Calculated properties

Q: What does DD-RSH-CAM give for interstitial tantalum in lanthanum tantalate [Cmc21] (remark: The perfect crystal gains by a distortion that a defect or a carrier set off in another calculation, so it is probably unstable at 0 K, and these numbers are for the undistorted form)?
A: The transition level (5+/4+) above E_v is 4.94 eV, the transition level (5+/4+) below E_c is 1.21 eV, the transition level (4+/2+) above E_v is 5.08 eV, the transition level (4+/2+) below E_c is 1.06 eV, the double donor level (2+/+) above E_v is 5.16 eV and the double donor level (2+/+) below E_c is 0.98 eV.

Q: What does HSE06 give for NaSrSb [P63/mmc]?
A: The theoretical bandgap is 0.26 eV.

Task: estimate the MEAM (force field) result for FeCoNi2 [P4/mmm] (+2% biaxial strain in the (001) plane, other dimensions held).
Answer: lowest q = 0 optical phonon frequency ν_opt (minus sign if imaginary) 181.6 cm⁻¹

Q: What does LDA (VWN) give for MgCdZnO3 [P3m1]?
A: The harmonic mean of the directional hole effective masses is 0.529 m_e.

Q: What does r²SCAN give for LaCuAl11 [C2/m]?
A: The intensity reflection coefficient at 450 nm is 78 %, the intensity reflection coefficient at 550 nm is 81 %, the intensity reflection coefficient at 633 nm is 81 % and the intensity reflection coefficient at 650 nm is 81 %.

Task: estimate the r²SCAN result for Ba2Sr3Al6 [P-6m2].
Answer: mean Bader basin volume V_Bader of Ba 32.2 Å^3, mean Bader basin volume V_Bader of Sr 22.2 Å^3 and mean Bader basin volume V_Bader of Al 33.8 Å^3

Task: estimate the HSE06 with spin–orbit coupling result for p-type carriers in SnGe2F6 [C2/c].
Answer: Seebeck coefficient S at room temperature and doping concentration 1e+18 cm⁻³ 657 μV K⁻¹, Seebeck coefficient S at room temperature and doping concentration 1e+19 cm⁻³ 459 μV K⁻¹, Seebeck coefficient S at room temperature and doping concentration 1e+20 cm⁻³ 264 μV K⁻¹ and Seebeck coefficient S at room temperature and doping concentration 1e+21 cm⁻³ 88 μV K⁻¹

Q: What does HSE06 with spin–orbit coupling give for n-type carriers in K3VO3S [P21/m] (remark: The electrons are so heavy that they may hop rather than move in bands, which the calculation assumes)?
A: The Seebeck coefficient S at room temperature and doping concentration 1e+18 cm⁻³ is -734 μV K⁻¹, the Seebeck coefficient S at room temperature and doping concentration 1e+19 cm⁻³ is -536 μV K⁻¹, the Seebeck coefficient S at room temperature and doping concentration 1e+20 cm⁻³ is -339 μV K⁻¹ and the Seebeck coefficient S at room temperature and doping concentration 1e+21 cm⁻³ is -148 μV K⁻¹.

Task: estimate the HSE06 result for K2Tl2MnO6 [C2/m].
Answer: theoretical bandgap 2.58 eV

Task: estimate the r²SCAN result for Li5Hg4Pb [P4/mmm].
Answer: unscreened plasma frequency 7.17 eV, RMS Fermi velocity 11.0 ×10⁵ m/s, figure of merit ρ_0λ 11.1 ×10⁻¹⁶ Ω m², minimum plasma energy ħω_p 5.37 eV, maximum plasma energy ħω_p 7.92 eV and figure of merit ρλ along the optimal transport axis 9.36 ×10⁻¹⁶ Ω m²

Task: estimate the r²SCAN result for La3YTi4O14 [R-3m].
Answer: r2SCAN electronic dielectric constant 5.54

Task: estimate the r²SCAN with spin–orbit coupling result for electrons in CuIn2AsTe2 [I-4m2] (remark: The undoped crystal's own electrons and holes change the coefficient by 10 μV/K or more up to 10¹⁸ per cm³ at 600 K and up to 10¹⁹ at 900 K, and the second set's often at heavier doping and lower temperature too. Those values hang on the gap, and on giving electrons and holes the same relaxation time. r2SCAN usually makes a gap too narrow. HSE06 gives these bands a gap of 0.44 eV).
Answer: Seebeck coefficient S at T = 900 K and doping concentration 1e+18 cm⁻³ -96 μV K⁻¹ and Seebeck coefficient S at T = 900 K and doping concentration 1e+19 cm⁻³ -139 μV K⁻¹

Q: What does HSE03+SOC give for MgTaAu2 [Pmmm] (lattice fixed to that of MgTaIr2)?
A: The theoretical bandgap is 0.00 eV.

Q: What does r²SCAN+rVV10 give for tantalum tetrachloride [C2/m]?
A: The effective electron mass at 16° to the ab-plane normal is 1.7 m_e, the effective electron mass in the b direction is 2.2 m_e and the m_e* (16° from [100]) is 6.5 m_e.

Q: What does PBEsol give for rhodium(III) oxide [R-3c]?
A: The cell parameter a is 5.110 Å and the lattice constant c is 13.827 Å.
Experimentally, it has a = 5.13, c = 13.85 Å (powder).

Q: What does r²SCAN with spin–orbit coupling give for n-type carriers in YIn(PO4)2 [I-4m2]?
A: The Seebeck coefficient S at T = 600 K and doping concentration 1e+18 cm⁻³ is -506 μV K⁻¹, the Seebeck coefficient S at T = 600 K and doping concentration 1e+19 cm⁻³ is -310 μV K⁻¹ and the Seebeck coefficient S at T = 600 K and doping concentration 1e+20 cm⁻³ is -135 μV K⁻¹.

Q: What does r²SCAN+rVV10 give for ScZrTaO6 [P42nm] (biaxially strained by +1.2% in the (001) plane)?
A: The total energy per atom referenced to zero strain is 3.958 meV per atom and the mean in-plane normal stress in the tension-positive convention is 4.301 GPa.

Task: estimate the r²SCAN with HSE06 band edges result for chlorine on the oxygen site in lutetium niobate [P2/c] (4g (0.25, 0.07, 0.59), in the defect's most favourable growth limit) (remark: further charges may be stable).
Answer: defect formation energy at the valence band maximum (q = 0) 2.81 eV and defect formation energy at the valence band maximum (q = -1) 8.39 eV

Task: estimate the r²SCAN+rVV10 shifted to the HSE06 gap result for C13H9N3O5 [P21].
Answer: photon energy hν at the 1 per micron onset of direct absorption 3.06 eV, theoretical absorption edge offset above E_g 0.09 eV, photon energy hν at the 10 per micron onset of direct absorption 3.22 eV, α_dir(589 nm) 0.00 per μm and ideal PCE at 0.5 μm absorber thickness (direct transitions only) 3.7 %

Task: estimate the r²SCAN result for LiGd(CN2)2 [P21/m].
Answer: effective electron mass in the b direction 13 m_e and effective electron mass at 11° to the ab-plane normal 33 m_e

Task: estimate the HSE06 with spin–orbit coupling result for p-type carriers in Cu2SiS3 [Imm2].
Answer: Seebeck coefficient S at T = 900 K and doping concentration 1e+18 cm⁻³ 604 μV K⁻¹, Seebeck coefficient S at T = 900 K and doping concentration 1e+19 cm⁻³ 483 μV K⁻¹, Seebeck coefficient S at T = 900 K and doping concentration 1e+20 cm⁻³ 286 μV K⁻¹ and Seebeck coefficient S at T = 900 K and doping concentration 1e+21 cm⁻³ 100 μV K⁻¹

Q: What does SevenNet-l3i5 (machine-learned potential) give for TiTaW2 [Pmmm]?
A: The volume is 16.7 Å^3/atom.

Task: estimate the r²SCAN+rVV10 result for CdSnSbP [Cc].
Answer: elastic shear modulus 25 GPa and E-modulus 65 GPa

Task: estimate the r²SCAN result for TlPd2Te3 [P-3m1].
Answer: heat of formation -0.41 eV per atom